Within r²SCAN, Br5 Ga2 I1 K2 in P1 is found to have a lowest optical phonon at the zone centre (negative if imaginary) of 31.75 cm⁻¹, a mean electronic relative permittivity of 3.845 and a long-wavelength refractive index (mean over directions) of 1.961. Within r²SCAN, the potassium strontium niobium chloride K2SrNb6Cl18 in R-3 is found to have a field gradient Vzz (K) of 0.83 ×10²¹ V/m², a field gradient's asymmetry (K) of 0.00, a quadrupole coupling size (K) of 1.22 MHz, a highest NQR line (K) of 0.608 MHz, a field gradient Vzz (Sr) of 0.092 ×10²¹ V/m² and a field gradient's asymmetry (Sr) of 0.00. Within r²SCAN, the neutral V_Pt defect in scandium nickel platinum carbide Sc2NiPtC in P4/mmm (Pt-rich growth conditions) is found to have a defect formation energy of 2.22 eV. intermetallic Pt2Pd2Fe3Co3 in Pmn2_1 (2/2 superlattice) was studied in EAM (force field), where its bulk modulus equals 189 GPa. Within a hybrid's calculation of manganese's light (HSE06 ΔSCF on r²SCAN+U's structure, scaled to measurement), the strontium cadmium oxide Sr4CdO5 in I4/m is found to have an energy of Mn²⁺'s emission of 1.994 eV. Within r²SCAN + spin-orbit coupling, the niobium manganese aluminum boride Nb2Mn5AlB2 in P4/mbm is found to have an orbital moments (spins along c, Nb) of -0.018 μB and an orbital moments (spins along a, Nb) of -0.019 μB. intermetallic Ca2CuGa3Al4 in P-4m2 was studied in r²SCAN, where its nearest neighbours (Cu–Al) equals 2.52 Å, its nearest neighbours (Ga–Al) equals 2.52 Å and its nearest neighbours (Ca–Al) equals 3.21 Å. intermetallic WIr2Co in I4/mmm was studied in MACE-MPA-0 (machine-learned potential) (remark: without LO-TO splitting), where its top optical phonon equals 189 cm-1. Within LDA, Ba2PdCu in R3m is found to have a density of states within about 0.2 eV of the Fermi level of 0.898 states/eV per atom and a mean Fermi velocity of 3.241 10⁵ m/s. Within TM, CaMg3H4As4 in P2 is found to have a hole mass (harmonic mean over directions) of 0.309 m_e. Within r²SCAN, the neutral V_Ac defect (next to 1 N and 3 O) in Ac2 Cl1 N1 O1 in P3m1 (30-atom cell, chemical potentials of the pure elements) is found to have a defect formation energy of 8.61 eV. Within r²SCAN+D3(BJ), As4 O3 S1 in P1 is found to have a hole mass (harmonic mean over directions) of 0.743 m_e, a shear modulus (Hill average) of 13.91 GPa, a Young's modulus (Hill average) of 35.17 GPa, a highest zone-centre vibration of the computed cell of 626.1 cm⁻¹ and a Poisson's ratio (Hill average) of 0.265. Cs4CaMn3Cl12 in Im-3m was studied in r²SCAN+U+rVV10, where its energy above hull equals 4 meV/atom and its density equals 3.51 g/cm³. Electrons as charge carriers in indium gallium aluminum oxide InGaAl2O6 in C2/c was studied in HSE06 + spin-orbit coupling, where its Seebeck coefficient at 300 K (doping 1e+18 per cm³) equals -363 μV/K, its Seebeck coefficient at 300 K (doping 1e+19 per cm³) equals -177 μV/K and its Seebeck coefficient at 300 K (doping 1e+20 per cm³) equals -51 μV/K. A nearest-neighbor Ga_Sn–Zn_Sn pair in rutile tin dioxide in P4_2/mnm was studied in r²SCAN, where its transition level above valence band (-2/-3) equals 1.22 eV. gallium(III) sulfide in Imm2 was studied in DD-RSH-CAM with spin-orbit coupling, where its theoretical excess of the least direct gap over the band gap by DD-RSH-CAM equals 0.13 eV. Within r²SCAN+rVV10 with HSE06 band edges, I-42d AgInTe2(110) on top of I-42d AgGaTe2(110) (remark: not checked against measurements) is found to have a valence offset (film less substrate) of 0.00 eV and a conduction offset (film less substrate) of -0.26 eV. Within r²SCAN, C1 Sc2 Si1 Ti1 in P4/mmm is found to have a lowest optical phonon at the zone centre (negative if imaginary) of 125.1 cm⁻¹. Within r²SCAN with HSE06 band edges, Al on Si's site in sillimanite (Al2SiO5) in Pnma is found to have a transition level above valence band (0/-1) of 1.63 eV and a transition level below conduction band (0/-1) of 5.44 eV. The Li_Ho defect in B3 Ho1 Li6 O9 in P2_1/c was studied in HSE06 (remark: further charges may be stable; 4f levels left out), where its transition level above valence band (-1/-2) equals 1.52 eV and its transition level below conduction band (-1/-2) equals 5.06 eV. K2Cu2SSe in Amm2 was studied in r²SCAN+D3(BJ)-ATM (remark: without LO-TO splitting), where its top optical phonon equals 413 cm-1. Within r²SCAN+U+rVV10, vanadium(II) bromide in P-3m1 is found to have an elastic constant (C11) of 65.9 GPa, an elastic constant (C12) of 16.5 GPa, an elastic constant (C13) of 10.1 GPa, an elastic constant (C33) of 26.5 GPa, an elastic constant (C44) of 7.0 GPa and an elastic constant (C14) of -3.2 GPa. Within r²SCAN, intermetallic Ba2AgIn3 in Cm is found to have a resistivity times mean free path along worst axis of 44.5 ×10⁻¹⁶ Ω m² and a spin polarisation of current of 10 %. Na6 O9 S2 in Fm-3m was studied in r²SCAN, where its gap slope with pressure equals 80.9 meV/GPa, its theoretical gap slope with log volume equals -3.94 eV, its theoretical least direct gap slope with log volume equals -3.96 eV and its hydrostatic bulk modulus equals 48.7 GPa.